First-principles data

Li2LaBiS4 in P2/m; DFT-PBEsol; static dielectric constant 63.8
rhombohedral barium strontium lutetium oxide Ba$_2$SrLu$_4$O$_9$ in #146; DFT-PBEsol; static dielectric constant 23.9
rhombohedral Cl6CsNa2Rh in R-3, #148, at 6 GPa; DFT-r2SCAN; static dielectric constant 4.8
monoclinic yttrium titanium oxide YTiO$_3$ in #9; r2SCAN+U and HSE06; static dielectric constant 20.8; vs lab value: YTiO3 (orthorhombic GdFeO3-type perovskite, Pnma): static permittivity 13.6 (single crystal, along a, 25 K, far-infrared spectroscopic ellipsometry)
K2Li2SnTe4 in C222; DFT-r2SCAN; static dielectric constant 11.1
monoclinic Ca$_2$RhSbO$_6$ in #14; DFT-r2SCAN; static dielectric constant 13.9
tetragonal lithium cadmium iodide Li$_2$CdI$_4$ in #111; DFT-PBEsol; static dielectric constant 5.8
Li2HfBr6 in R-3; DFT-PBEsol; static dielectric constant 8.1